Calculated properties

BCsO11S3 (P2_1/c, no. 14) by r²SCAN -> bulk modulus B 13 GPa
Ga2HfPd3 (P-3m1, no. 164) by r²SCAN -> intensity reflection coefficient at 450 nm 40 %, intensity reflection coefficient at 550 nm 46 %, intensity reflection coefficient at 633 nm 48 %, intensity reflection coefficient at 650 nm 50 %
CuPtS4Sn (Imma, no. 74) by r²SCAN -> electronic DOS at the Fermi energy 0.35 per eV per atom
Bi2S2Se (Immm, no. 71) by r2SCAN+rVV10 -> energy above the convex hull 81 meV per atom, E_coh 3.16 eV per atom, ρ_calc 6.33 g/cm^3, formation enthalpy with spin-orbit coupling -0.243 eV per atom
InLiNbRh (F-43m, no. 216) by PET-MAD-S 1.6+D3(BJ) (machine-learned potential) -> longitudinal wave speed cL in a polycrystal 5.161 km s⁻¹, aggregate shear-wave velocity VS 2.657 km s⁻¹, θD^el 355.3 K
CaScY2 (P4/mmm, no. 123) by r²SCAN -> EFG Vzz (Sc) 2.62 ×10²¹ V/m², asymmetry parameter η of the Sc EFG tensor 0.00, size of the Sc NMR quadrupolar coupling CQ 14.0 MHz, highest-frequency Sc NQR line 2.99 MHz
BiCsLi4RbSb (Pmm2, no. 25), P = 4 GPa by PET-OMat-S (machine-learned potential) -> min. optical phonon freq. at Γ (imag. as negative) 45.78 cm^-1
La14Cr14O39 (C2) by r2SCAN+U -> calculated electronic band gap 1.9 eV
V4Mn3Rh (P4/mmm) by r2SCAN with spin–orbit coupling -> V orbital magnetic moment (spin quantization axis along c) -0.016 μ_B, Rh orbital magnetic moment (spin quantization axis along c) 0.030 μ_B, orbital magnetic moment of vanadium with spins along the a axis -0.019 μ_B, orbital magnetic moment of rhodium with spins along the a axis 0.036 μ_B
InAl2TiO6 (P63/m) by r2SCAN+U -> magnetic moment 0.0 Bohr magnetons per atom
In4Rh3 (0001) (R-3m, no. 166), 7.2 Å thick by HSE (remark: doubtful: it includes the strain energy of another functional's geometry) -> specific surface energy 1.1 J/m2
Hf3S4Se2 (P31m, no. 157), 2D sheet, layer count 1 by r2SCAN+D3(BJ) -> cleavage energy Ecl 0.3 J/m2
wolframite-type scandium tantalate by r²SCAN -> percentage change in lattice constant a for a volume change of 1% 0.24, percent change in lattice parameter b per 1% change in volume 0.45, percent change in lattice parameter c per 1% change in volume 0.32
BaSe3 (P4/mbm) by rev-vdW-DF2 -> min. optical phonon freq. at Γ (imag. as negative) -82.85 cm^-1
RhGaGe2 (Cmcm) by r²SCAN -> EFG Vzz (Rh) 0.90 ×10²¹ V/m², asymmetry parameter η of the Rh EFG tensor 0.76, EFG Vzz (Ga) 12.8 ×10²¹ V/m², asymmetry parameter η of the Ga EFG tensor 0.63, size of the Ga NMR quadrupolar coupling CQ 52.9 MHz, highest-frequency Ga NQR line 28.2 MHz
Ga2Nb2W (P4/mbm, no. 127) by r²SCAN -> intensity reflection coefficient at 450 nm 48 %, intensity reflection coefficient at 550 nm 51 %, intensity reflection coefficient at 633 nm 49 %, intensity reflection coefficient at 650 nm 49 %
Hf5Sn3 (P6_3/mcm, no. 193) by r²SCAN -> mean atomic volume 22 Å^3/atom; vs lab value: volume = 22.19 Å³/atom (diffraction)
I6In2RbTl (R3, no. 146) by r2SCAN+rVV10 -> dNN(In–I) 2.92 angstrom, dNN(Tl–I) 3.55 angstrom, dNN(Rb–I) 3.63 angstrom
C16H20Cl2NiO10 (P-1, no. 2) by HSE -> calculated minimum direct band gap 4.50 eV
In4Sn4Sr (P4_2/nmc, no. 137) by r²SCAN -> average Bader charge of Sr 1.43 e, average Bader charge of In -0.13 e, average Bader charge of Sn -0.23 e
At2Ba2HgO2 (C2/m, no. 12) by r2SCAN+rVV10 -> valence-band separation Ev1 − Ev2 0.05 eV
SrMg2Pt (Cmcm) by PBEsol with spin–orbit coupling -> electrical resistivity at 300 K 22 μΩ-cm
Ag2HgGeTe2Se2 (Fmm2) by r2SCAN+rVV10 -> EFG Vzz (Ag) 3.59 ×10²¹ V/m²
Ga4GeRh5 (P4/mmm, no. 123) by r²SCAN -> real permittivity ε′ at 633 nm 2.3, ε2 at 633 nm 16
C10H12N6O2 (P2_1/c, no. 14) by r2SCAN+rVV10 -> a-axis electron effective mass 2.4 mₑ, electron effective mass perpendicular to the ab plane 8.0 mₑ, me* along b 50 mₑ
Ag2BGaO4 (I-4, no. 82) by r²SCAN -> average Bader charge of Ag 0.62 e, average Bader charge of Ga 1.94 e, average Bader charge of B 2.43 e, average Bader charge of O -1.40 e
amorphous LaAlO3, O vacancy by HSE (remark: this method missed its lab check; a learned potential made the glass; only 2 of 6 sites gave a value) -> standard deviation of the vertical 0 → -1 trap level above the valence band edge, taken over sites 0.05 eV
AlGa2NP2 (P3m1, no. 156) by PET-OMAD-S+D3(BJ) (machine-learned potential) -> min. optical phonon freq. at Γ (imag. as negative) 68.29 cm^-1
tetragonal CdZnTe2(112) [zincblende (110)]/chalcopyrite AgAlTe2(110), coincidence cell 2 by HSE (remark: not checked against measurements) -> VBO (CdZnTe2 relative to AgAlTe2) 0.02 eV, CBO (CdZnTe2 relative to AgAlTe2) -0.41 eV
IIrTe (P2_1/m, no. 11) by r2SCAN+rVV10 -> EFG Vzz (Te) -19.1 ×10²¹ V/m², asymmetry parameter η of the Te EFG tensor 0.29, EFG Vzz (I) 14.7 ×10²¹ V/m², asymmetry parameter η of the I EFG tensor 0.79, size of the I NMR quadrupolar coupling CQ 245 MHz, highest-frequency I NQR line 67.1 MHz
maricite-type AgMgO4V, O-site N (N(O)), Wyckoff position 8d at (0.11, 0.55, 0.68), chemical potentials set by the host's decomposition phases by r2SCAN with HSE06 band edges -> E_form at the VBM (q = -1) 6.23 eV
Hf3N2Ta (Cmcm, no. 63) by HSE -> calculated electronic band gap 0.0 eV